Calculated properties

Cs2SnICl3 (I4mm); r2SCAN+rVV10; I 5p-band center vs. VBM (occupied states) -2.18 eV; occupation n_3p per Cl atom 5.6; Cl 3p-band center vs. VBM (occupied states) -3.71 eV
La6As2N (P21/c); r2SCAN+rVV10; occupation n_5d per La atom 2.1; centroid of the occupied La 5d PDOS (E_F = 0) -1.65 eV; occupation n_4f per La atom 0.1; centroid of the occupied La 4f PDOS (E_F = 0) -1.69 eV; occupation n_4s per As atom 1.5; centroid of the occupied As 4s PDOS (E_F = 0) -10.62 eV
single-layer α-In2Se3 (tetrahedral In down)/Cu(111); r2SCAN+rVV10; work of separation without relaxation 0.646 J/m2; out-of-plane spacing between the 2D layer and the electrode 2.466 Å; contact work function 5.064 eV; sheet-induced vacuum level shift 0.571 eV
Sm3AgSiS7 (P63); DFT-r2SCAN; EFG V_zz (Ag) 17.1 ×10²¹ V/m²; electric field gradient asymmetry η at the silver nucleus 0.00; EFG V_zz (Si) -1.06 ×10²¹ V/m²; electric field gradient asymmetry η at the silicon nucleus 0.00
La4Te3SeS3 (C2), on the lattice of Y4Te3SeS3; DFT-PBEsol; wavenumber of the lowest-lying optical phonon at the Brillouin zone centre (negative if imaginary) -56.34 cm-1; ⟨ε_∞⟩ 9.591; direction-averaged n(0) 3.097
TaZr2TiN2 (Amm2); SevenNet-0 (machine-learned potential); wavenumber of the lowest-lying optical phonon at the Brillouin zone centre (negative if imaginary) -41.05 cm-1
Cu2SiS3 (Imm2), negative charge carriers (e⁻); r2SCAN with spin–orbit coupling (remark: The undoped crystal's own electrons and holes change the coefficient by 10 μV/K or more up to 10¹⁹ per cm³ at 600 K and up to 10²⁰ at 900 K, and the second set's often at heavier doping and lower temperature too. Those values hang on the gap, and on giving electrons and holes the same relaxation time. r2SCAN usually makes a gap too narrow. HSE06 gives these bands a gap of 1.14 eV); 600 K Seebeck coefficient when doped to 1e+18 carriers per cubic centimeter -236 μV K⁻¹; 600 K Seebeck coefficient when doped to 1e+19 carriers per cubic centimeter -362 μV K⁻¹; 600 K Seebeck coefficient when doped to 1e+20 carriers per cubic centimeter -207 μV K⁻¹; 600 K Seebeck coefficient when doped to 1e+21 carriers per cubic centimeter -79 μV K⁻¹
ordered Mo1.5W0.5N (Pmm2), +2% strain applied along the [001] axis; DFT-PBEsol; wavenumber of the lowest-lying optical phonon at the Brillouin zone centre (negative if imaginary) 131.5 cm-1
K2AgAs (Cmcm); r2SCAN+rVV10; DOS effective mass m_d* of the conduction band 0.58 m0; effective density of states for electrons at T = 300 K 1.1e+19 cm⁻³; splitting between the lowest and second-lowest conduction bands 0.15 eV; m_h 2.8 m0; hole density-of-states effective mass 2.9 m0; effective density of states in the valence band at 300 K 1.2e+20 cm⁻³
Cd5(AsO4)3Cl (P63/m); DFT-r2SCAN; CBM effective mass 0.29 m0
film of cubic ZnS(110) on rhombohedral Sb2Te2Se(0001); r2SCAN+rVV10; work of separation (WoS) 0.264 J/m2; shortest interatomic distance across the interface 3.49 Å; interface dipole 0.243 eV
YVO3 (C2/c); DFT-HSE06; magnitude of the largest V magnetic moment within atomic spheres 1.49 μ_B [observed: YVO3 (distorted perovskite, below 71 K, Pnma): ordered moment = 1.6 μB (for V, neutron scattering)]
film of cubic CoSi2(111) on tetragonal AgGaTe2(101); r2SCAN+rVV10 (remark: this method failed a lab check: work of separation); work of separation (WoS) 1.14 J/m2
Cd3MgS2Te2 (Pmm2), biaxially strained by -0.8% in the (100) plane; DD-RSH-CAM; calculated bandgap 1.9 eV
MgGeAs2 (I-42d); HSE06 with spin–orbit coupling; Seebeck coefficient S_a of the undoped material at 900 K -429 μV K⁻¹; thermopower S (undoped, c direction, 900 K) -360 μV K⁻¹
NbNi4Cu (F-43m); DFT-r2SCAN; Ni–Ni nearest-neighbor distance 2.31 Å; minimum Nb–Ni interatomic distance 2.72 Å; minimum Ni–Cu interatomic distance 2.72 Å